| Formula | Symmetry | Case | Functional | Theoretical band gap Eg [eV] | observed |
|---|---|---|---|---|---|
| In₂O₅P | P1̄ | - | HSE06 hybrid DFT | 3.4 | - |
| F₃In | R3̄c | - | HSE06 hybrid DFT | 6.5 | band gap 8.2 eV |
| Te₃Tl₂ | C2/c | - | HSE06 hybrid DFT | 1.1 | band gap 0.68 eV |
| 4H-CdI₂ | - | - | HSE06+D3 | 3.1 | band gap 3.47 eV (an indirect gap, at an unstated temperature, from the absorption edge) |
| Li4BrCl3 | Pm-3m | - | WC | 5.9 | - |
| α-GeTe | R3m | at 4.5 GPa | r2SCAN meta-GGA | 0.2 | GeTe (R3m) at ambient pressure: optical gap 0.5 eV |
| HfI₃ | C2/m | - | HSE06 hybrid DFT | 1.0 | - |
| Ag₄CuSe₃Tl | C2/m | - | HSE06 hybrid DFT | 0.4 | - |
| HgI₃Rb | Ama2 | - | HSE06 hybrid DFT | 2.5 | - |
| calcite-type BInO₃ | - | - | B3LYP | 4.7 | band gap 5.3 eV (calcite type, powder) |
| Pt2Al3 | P-3m1 | +1.5% biaxial strain in the (0001) plane | vdW-DF-C09 | 0.0 | - |
| half-Heusler MgCuBi | F-43m | +2.25% biaxial strain in the (110) plane | r2SCAN meta-GGA | 0.0 | - |
| BaO₃Te | P2₁/m | - | DD-r2SCANH with spin-orbit coupling | 4.9 | band gap 3.7 eV (powder, diffuse reflectance) |
| F₄FeMn | I4₁md | - | r2SCAN+U+rVV10 | 2.8 | - |
| InScAl2O6 | Imm2 | - | HSE06 hybrid DFT | 4.1 | - |
| F₆Hg₃Sn | Pnnm | NSP calculation | r2SCAN meta-GGA | 2.5 | - |
| BeTe | F-43m | +1% uniaxial strain along [111] | HSE06 hybrid DFT | 2.6 | unstrained BeTe (zincblende, F-43m): band gap 2.7 eV |
| Ba₂BiO | I4/m | - | DFT (PBE) | 0.0 | - |
| Ge₂H₃LiO₆ | Cm | - | r2SCAN meta-GGA | 4.9 | - |
| NbSiZr | P3m1 | - | DFT (PBE) | 0.0 | - |
| Cd₃Mg₃S₄Se₂ | P4̄m2 | - | HSE06 hybrid DFT | 2.4 | - |
| KBa2NPo | P4/mmm | - | HSE06 hybrid DFT | 0.0 | - |
| Rb2O | P21/c | - | HSE06 hybrid DFT | 2.5 | - |
| InNa₂Pt₂ | P4/mbm | - | r2SCAN meta-GGA | 0.0 | - |
| ScYO3 | P3m1 | - | PBE0 | 6.1 | ScYO3 (phase not stated): band gap 5.8 eV (film, co-sputtered on Ge) |
| zincblende OZn | - | at 1.5 GPa | GW (G0W0 from PBE) | 1.8 | OZn (zinc blende, F-43m) at ambient pressure: band gap 3.27 eV |
| Ga2InN3 | I-4m2 | - | HSE06@PBE | 1.8 | - |
| Ba2ZnSb2 | Ibam | - | HSE06 hybrid DFT | 0.8 | - |
| Cs₂Hg₃Se₄ | Ibam | - | an optimally tuned hybrid with spin-orbit coupling | 2.6 | band gap 2.6 eV |
| CrPTe₃ | C2/m | - | r2SCAN+rVV10 | 0.0 | - |
| BGaNSb | Pmm2 | at 3 GPa | rev-vdW-DF2 | 0.0 | - |
| AlLiPoTe | I2₁2₁2₁ | - | an optimally tuned hybrid with spin-orbit coupling | 2.7 | - |